First-principles data

Crystal; Space group; experimental value; Method; Result
K₂SrNp₂O₇; #139; -; DFT-r2SCAN; formation energy -2.96 eV atom⁻¹
Al2TeSe; R3m; -; r²SCAN+rVV10; "D_calc 3.85 g/cm3; formation energy with respect to competing phases 50 meV per atom; cohesive energy per atom 3.77 eV atom⁻¹"
YF₃; #63; YF3 (Pnma): static permittivity = 8.573 (along a, 295 K, polarized infrared reflectance); DFT-r2SCAN; ε_s 9.5
La₄GeN₂; #63; -; DFT-r2SCAN; "La 5d orbital occupancy per atom 1.8; centroid of the occupied La 5d PDOS (E_F = 0) -2.03 eV; La 4f orbital occupancy per atom 0.2; centroid of the occupied La 4f PDOS (E_F = 0) -2.00 eV; Ge 4s orbital occupancy per atom 1.3; centroid of the occupied Ge 4s PDOS (E_F = 0) -7.75 eV"